Simulation summary

Ca2Co(CN)2 in No. 72
functional: HSE06 hybrid DFT
theoretical Eg (one spin channel): 1.13 eV

Zr8Si in No. 139, (100) surface, terminated by Zr over 2 Zr
functional: r2SCAN meta-GGA
half the trace of the surface stress tensor (tensile positive): 2.6 N/m

NiPt3Ge2 in No. 72
functional: r2SCAN meta-GGA
reflectivity (450 nm): 47 %
reflectivity (550 nm): 52 %
reflectivity (633 nm): 54 %
reflectivity (650 nm): 55 %

Pu2O3 in Ia-3
functional: r2SCAN+U
atomic volume: 17 A^3/atom
lab value: Pu2O3 (P-3m1): volume 15.21 Å³/atom (diffraction)

MgPSe2S in No. 12, T = 600 K
functional: r2SCAN+rVV10
Λ_median of heat-carrying phonons: 30 nm
median group velocity vg of the heat carriers: 2.8 km/s
thermal-conductivity-weighted median phonon lifetime: 9.5 ps

CsEr2Cu3Se5 in No. 63
functional: r2SCAN meta-GGA
remark: 4f levels left out
theoretical band gap: 1.5 eV

TbNiAl in No. 189
functional: r2SCAN meta-GGA
avg. Bader charge (Tb): 1.37 e
avg. Bader charge (Ni): -1.97 e
avg. Bader charge (Al): 0.60 e

Sr2Cu3AuAs4 in No. 115
functional: r2SCAN meta-GGA
average volume of strontium atoms by Bader partitioning: 18.1 Å3
average volume of copper atoms by Bader partitioning: 14.5 Å3
average volume of gold atoms by Bader partitioning: 22.7 Å3
average volume of arsenic atoms by Bader partitioning: 23.0 Å3

Ba2Sb3 in No. 14, (10-1) surface, terminated by Sb over 4 Sb
functional: r2SCAN+rVV10
out-of-plane displacement of outer antimony atoms (positive away from the slab centre): -0.46 Å

ordered W0.5Mo0.5S2 in No. 6
functional: HSE06+D3
atomic volume: 17 A^3/atom

Zr2Ni3Ga5 in No. 36
functional: r2SCAN meta-GGA
G: 65 GPa
Young's modulus of elasticity: 168 GPa

LaMn3O4 in No. 223
functional: HSEsol
atomic volume: 13 A^3/atom